{"compound": "orthorhombic-II zirconium dioxide", "system": "compare: structure", "method": "DFT-LDA", "volume in LDA [Å³ per atom]": 9.70, "formation energy in LDA [eV per atom]": -3.777, "experimental value": "ZrO2 (P21/c): volume = 11.88 Å³/atom (diffraction); ZrO2 (α, P21/c): formation enthalpy = -1097.5 kJ/mol (298 K)"}
{"compound": "InBi2Te", "space_group": "R-3m", "method": "r²SCAN+rVV10", "width of the hyperbolic range of photon energy [eV]": 0.00, "chroma C*": 2, "lightness L*": 95, "redness a*": 1, "yellowness b*": 2, "least plasma energy over polarisations [eV]": 8.18}
{"compound": "TiFeOsSi", "space_group": "P3m1", "system": "temperature: 300", "method": "PET-OMat", "lattice thermal conductivity in its best direction at 300 K by the Boltzmann equation in a learned potential [W/(m K)]": 14.93, "lattice thermal conductivity in its worst direction at 300 K by the Boltzmann equation in a learned potential [W/(m K)]": 9.04, "ratio of the best direction's lattice thermal conductivity to the worst's at 300 K by the Boltzmann equation in a learned potential": 1.65, "mean lattice thermal conductivity with one isotope of each element at 300 K by the Boltzmann equation in a learned potential [W/(m K)]": 13.38, "mean width of the phonons, as a share of their frequency, at 300 K by the Boltzmann equation in a learned potential [%]": 0.4, "free path beyond which half of the heat is carried at 300 K by the Boltzmann equation in a learned potential [nm]": 30.8}
{"compound": "copper metasilicate", "space_group": "Pmma", "method": "vdW-DF3-opt2", "formation energy [eV per atom]": -1.9}